Computed values

When BiInTe2 (R-3m) is calculated with r2SCAN+rVV10, the bulk modulus is 37 GPa. We ran r²SCAN on AlB2-type CrB2 and found that its bulk modulus is 227 GPa. In experiments on it, the bulk modulus is 240.2 GPa (single crystal, 300 K, rectangular parallelepiped resonance). When Fe9O10 (P-1) is calculated with r2SCAN+U, the bulk modulus is 165 GPa. When ordered Ga0.5Al0.5Sb (P2_1/m) is calculated with PET-MAD-S 1.6+D3(BJ) (machine-learned potential), the bulk modulus is 54 GPa. When VMo8 (I4/mmm) is calculated with r²SCAN, the bulk modulus is 264 GPa. When CaPbTe2 (P4/mmm) is calculated with HSE06, the bulk modulus is 41 GPa. When BaSrZn (P4/mmm) is calculated with PBEsol, the bulk modulus is 18 GPa. When BeCdGe2P4 (I-4) is calculated with r2SCAN+rVV10, the bulk modulus is 84 GPa.